When indium orthovanadate-III is calculated with r2SCAN meta-GGA, the mean static permittivity is 8.8, the mean polar phonon is 63 meV and the mean phonon is 49 meV. When clinopyroxene MgGeO3 [C2/c] is calculated with r2SCAN meta-GGA, the mean static permittivity is 8.0, the mean polar phonon is 77 meV and the mean phonon is 52 meV. In the lab, MgGeO3 (Pbca) shows a static permittivity of 6.8 (polycrystal, microwave dielectric measurement).